At the r2SCAN with HSE06 band edges level, oxygen-site fluorine in orthorhombic ZnSe2O5 in Pbcn, No. 60 (Wyck. 4c, x/a = 0, y/b = 0.43, z/c = 0.25) shows an emission bandwidth at 300 K for hole capture by a center of charge 0 of 0.72 eV. At the MACE-MPA-0 (machine-learned potential) level, rhombohedral Ba-Mg-Cu compound Ba2MgCu in R3m, No. 160 (remark: without LO-TO splitting) shows a highest-frequency Γ mode without LO–TO splitting of 196 cm^-1. According to PBEsol+D4, cubic GaB3N4 in P-43m, No. 215 has an εs of 9.0. At the r2SCAN meta-GGA level, tetragonal lanthanum iridium zinc antimonide La2Ir3ZnSb4 in P-4m2, No. 115 shows a minimum Ir–Sb interatomic distance of 2.60 Å, a minimum Zn–Sb interatomic distance of 2.69 Å and a minimum La–Ir interatomic distance of 3.47 Å. According to r2SCAN meta-GGA, tetragonal yttrium titanium gallium nitride Y2TiGaN in P4/mmm, No. 123 has a N_4d(EF) of Y in states/(eV·Y atom) of 0.47, a N_3d(EF) of Ti in states/(eV·Ti atom) of 0.58, a N_4s(EF) of Ga in states/(eV·Ga atom) of 0.007, a N_4p(EF) of Ga in states/(eV·Ga atom) of 0.11 and a N_2p(EF) of N in states/(eV·N atom) of 0.016. According to r2SCAN meta-GGA, PbBe2(PO4)2 in P21/c has an enthalpy of formation of -2.55 eV/atom. As measured, PbCO3 (cerussite, Pnma) has a refractive index of 1.99 (at 589 nm, mean over optical directions). At the HSE06 hybrid DFT level, orthorhombic PbCO3 in Pmmn, No. 59 shows an absorption edge at α = 10 μm⁻¹ of 5.381 eV, a reflectance at 589 nm of 12.02 %, a n at 589 nm of 2.061, an extinction coefficient κ (λ = 589 nm) of 0.000, a n at 193 nm of 2.760 and an extinction coefficient κ (λ = 193 nm) of 0.772. At the r2SCAN meta-GGA level, orthorhombic molybdenum iridium silicide MoIrSi in Pnma, No. 62 shows a Bader partial charge averaged over Mo sites of 0.81 e, a Bader partial charge averaged over Ir sites of -1.72 e and a Bader partial charge averaged over Si sites of 0.91 e. According to r2SCAN meta-GGA, V3Ni2Ir3 in Immm has a magnetic moment per atom of 0.00 μB/atom. According to r2SCAN meta-GGA, orthorhombic hafnium titanium telluride HfTi2Te in Pnma, No. 62 has a minimum Ti–Te interatomic distance of 2.78 Å, a shortest Ti–Ti distance of 2.80 Å and a minimum Hf–Te interatomic distance of 2.88 Å. At the r2SCAN meta-GGA level, tetragonal Cr-Mn-Al compound CrMnAl2 in P4mm, No. 99 shows a plasma frequency ωp of 3.23 eV, a root-mean-square Fermi velocity of 3.17 ×10⁵ m/s, a resistivity–mean free path product (ρλ) of 16.3 ×10⁻¹⁶ Ω m², a min. plasma freq. of 1.80 eV, a maximum plasma frequency of 3.75 eV and a ρ × λ (best axis) of 12.1 ×10⁻¹⁶ Ω m². At the r2SCAN meta-GGA level, rhombohedral magnesium titanium ruthenium oxide Mg15Ti16RuO48 in R3, No. 146 shows a formation energy with respect to competing phases of 43 meV/atom and a cohesive energy per atom of 6.18 eV/atom. According to r2SCAN with HSE06 band edges, a phosphorus vacancy defect in cubic IrPS in P213, No. 198 has a 0–0 transition energy for electron capture starting from charge state +1 of 1.54 eV, a Franck–Condon relaxation energy on electron trapping by the +1 charge state of 0.10 eV, an emission peak energy for radiative electron capture in charge state +1 of 1.45 eV and an emission bandwidth at 300 K for electron capture by a center of charge +1 of 0.17 eV. According to r2SCAN meta-GGA, LiSrAlF6 in P-31c has a Fröhlich polaron constant α of conduction electrons of 4.81, an electron polaron binding energy of 253 meV, a polaron mass for electrons of 2.1 m₀, a valence-band Fröhlich constant of 22.0 and an averaged LO-phonon energy ELO of 49 meV. At the r2SCAN meta-GGA level, the (001) surface plane of tetragonal LiGaGeO4 in P4122, No. 91 shows a surface energy per unit area of 1.33 J m⁻². According to r2SCAN+U, rhombohedral Ni7(TeO3)6Cl2 in R-3, No. 148 has a largest sphere-integrated spin magnetic moment of 1.70 μ_B. Measurements on SbNbO4 (Pna21) find a volume of 13.47 Å³/atom (diffraction). At the SevenNet-l3i5 (machine-learned potential) level, orthorhombic SbNbO4 in Cmc21, No. 36 shows a mean atomic volume of 14.7 Å3/atom. According to r2SCAN meta-GGA, tetragonal Sc-Ti-Zn compound Sc2TiZn3 in P4/mmm, No. 123 has a bulk resistivity times mean free path along the axis where the product is largest of 20.2 ×10⁻¹⁶ Ω m². According to r2SCAN meta-GGA, tetragonal Sc-Ga compound Sc11Ga10 in I4/mmm, No. 139 has a mean atomic volume of 19.7 Å3/atom. At the DFT (PBEsol) level, orthorhombic Cr-Fe-Pt compound CrFePt2 in Pmmn, No. 59 (remark: doubtful) shows a calculated band gap Eg of 0.00 eV. At the r2SCAN meta-GGA level, rhombohedral Ca-Ag-Al compound CaAgAl2 in R-3m, No. 166 shows an EFG tensor eigenvalue Vzz for Al of 0.79 ×10²¹ V/m², a η of the EFG at Al of 0.95, a magnitude of CQ(Al) of 2.80 MHz and a highest Al NQR frequency of 0.747 MHz. According to r2SCAN with HSE06 band edges, nitrogen-site carbon in orthorhombic Mg2InPN4 in Pmn21, No. 31 (2a site (0, 0.39, 0.08), in equilibrium with the host's decomposition products) has an E_form (EF at midgap) of 3.55 eV. According to r2SCAN with spin–orbit coupling, tetragonal thallium actinium niobium oxide TlAcNb2O7 in P4/mmm, No. 123 has a valence-band spin splitting Δv of 0.00 meV, a linear spin-splitting coefficient for holes of 0.00 eV Å, a spin splitting ΔCB of 0.00 meV and a CB spin-splitting coefficient α of 0.00 eV Å. According to r2SCAN meta-GGA, the (001) surface of ZnSiAsP in I212121 (ending in half a plane of As over ZnSi, from the bulk band edges) has a surface electron affinity (EA) of 4.20 eV. According to r2SCAN meta-GGA, Fe2Pd4Pt3 in C2/m has an average QTAIM atomic volume of Fe of 10.2 Å³, an average QTAIM atomic volume of Pd of 14.8 Å³ and an average QTAIM atomic volume of Pt of 17.2 Å³. According to r2SCAN+rVV10, La7BiBr12 in R-3m has a plasma frequency ωp of 1.94 eV, a root-mean-square Fermi velocity of 4.20 ×10⁵ m/s, a resistivity–mean free path product (ρλ) of 57.6 ×10⁻¹⁶ Ω m², a min. plasma freq. of 1.91 eV, a maximum plasma frequency of 1.96 eV and a ρ × λ (best axis) of 56.4 ×10⁻¹⁶ Ω m². According to r2SCAN meta-GGA, orthorhombic Ni-Pd-Au-In compound NiPdAuIn in Pmmm, No. 47 has an EFG tensor eigenvalue Vzz for Ni of -3.05 ×10²¹ V/m², a η of the EFG at Ni of 0.16, a magnitude of CQ(Ni) of 11.9 MHz, a highest Ni NQR frequency of 6.00 MHz, an EFG tensor eigenvalue Vzz for Pd of -7.00 ×10²¹ V/m² and a η of the EFG at Pd of 0.05. According to r2SCAN with spin–orbit coupling, electrons in orthorhombic Ag2SO4 in Fddd, No. 70 has a Seebeck coefficient α for a doping density of 1e+18/cm³ at 900 K of -542 μV/K, a Seebeck coefficient α for a doping density of 1e+19/cm³ at 900 K of -345 μV/K and a Seebeck coefficient α for a doping density of 1e+20/cm³ at 900 K of -162 μV/K. According to HSE06 hybrid DFT, interstitial bromine at the interface of GaAs grown on (001)-oriented germanium (sheet concentration of 1.55×10¹⁴ atoms/cm²) (remark: another sort of site lies lower) has an energy of the interstitial configuration in the interior of germanium, measured from the primary interface site of 0.05 eV and an E(interstitial at interface) − E(main interface site) of 0.00 eV. According to r2SCAN+rVV10 with HSE06 band edges, an Ir(110)/orthorhombic BaTiO3(100) Schottky contact (remark: this method failed a lab check: a barrier's change between two metals on one substrate) has an n-type SBH of 0.714 eV and a p-type SBH of 2.80 eV. According to r2SCAN meta-GGA, orthorhombic zirconium platinum sulfide Zr3PtS in Cmcm, No. 63 has a bulk resistivity times mean free path along the axis where the product is largest of 20.3 ×10⁻¹⁶ Ω m². Experiment gives CuFeSb (P4/nmm) an ordered moment of 1.5 μB (for Fe, neutron powder diffraction). At the HSE06 hybrid DFT level, CuFeSb in P4/nmm shows a density of states within about 0.2 eV of the Fermi energy of 0.203 states/eV per atom, a spin polarization around the Fermi energy of 22.46 % and a highest spin magnetic moment among all atomic sites of 2.916 μ_B.